{"formula": "non-crystalline TiO₂", "case": "Sb dopant on a Ti site, mean of the individual site values", "xc": "r2SCAN meta-GGA", "remark": "the same calculation in HSE06 failed its lab check; a learned potential made the glass", "(0/+) charge transition level above the VBM [eV]": 2.87, "(-/0) charge transition level above the VBM [eV]": 1.72, "(-/+) charge transition level above the VBM [eV]": 2.30}
{"formula": "orthorhombic Ga3 Ge2 Ir1 Sc1 Y2", "sg": "Amm2", "xc": "r2SCAN meta-GGA", "Fermi-level density of states [per eV per atom]": 0.24}
{"formula": "tetragonal SrGa₄(112)/tetragonal PdS(001) junction", "xc": "r2SCAN+rVV10", "remark": "this method failed a lab check: work of separation", "ideal work of separation [J/m^2]": 2.09}
{"formula": "orthorhombic Ag1 Ca2 Ge2 Si1", "sg": "Fmmm", "xc": "r2SCAN meta-GGA", "average atomic basin volume of calcium from Bader analysis [Å^3]": 14.6, "average atomic basin volume of silver from Bader analysis [Å^3]": 25.9, "average atomic basin volume of germanium from Bader analysis [Å^3]": 26.9, "average atomic basin volume of silicon from Bader analysis [Å^3]": 24.8}
{"formula": "Sc2ZrN", "sg": "Immm", "case": "(001) surface", "xc": "r2SCAN meta-GGA", "surface energy per unit area [J/m^2]": 1.39}
{"formula": "tetragonal Cs3 I1 S1", "sg": "P4/nmm", "xc": "HSE06 hybrid DFT", "theoretical energy band gap [eV]": 2.64}
{"formula": "tetragonal Ag1 F6 U1", "sg": "P4₂/mcm", "xc": "r2SCAN+U", "hole effective mass in the ab plane [m_0]": 6.2, "m_h* (∥ c) [m_0]": 15}
{"formula": "trigonal F6 Hf1 Li2", "sg": "P3̄1m", "xc": "DFT (PBEsol)", "atomic volume [Å³/atom]": 11.0, "lab value": "volume = 11.06 Å³/atom (293 K, diffraction)"}
{"formula": "tetragonal La1 O1 Sc2 Zr1", "sg": "P4/mmm", "xc": "r2SCAN meta-GGA", "unscreened Drude plasma energy [eV]": 3.44, "unscreened plasma energy (minimum over polarisation directions) [eV]": 3.07, "lowest-energy plasmon [eV]": 8.52, "−ε_1/ε_2 at 633 nm": 0.26, "fraction of incident sunlight absorbed by an opaque specimen [%]": 38, "VLT (10 nm film) [%]": 25}
{"formula": "rhombohedral Bi₂Te₃", "sg": "R3̄m", "xc": "r2SCAN+rVV10", "mass-specific heat capacity at 300 K [kJ/(kg K)]": 0.155}
{"formula": "trigonal Au1 Co3 Sn2", "sg": "P3̄m1", "xc": "DFT (PBEsol)", "remark": "without LO-TO splitting", "maximum zone-center phonon frequency (no LO-TO splitting) [cm⁻¹]": 226}
{"formula": "monoclinic F1 Ga1 O4 S1", "sg": "C2/c", "xc": "r2SCAN meta-GGA", "Fröhlich α (electrons)": 2.46, "e⁻ polaron binding energy [meV]": 168, "electron polaron effective mass [m_0]": 0.82, "Fröhlich coupling constant α for holes": 5.51, "mean longitudinal optical phonon energy [meV]": 66}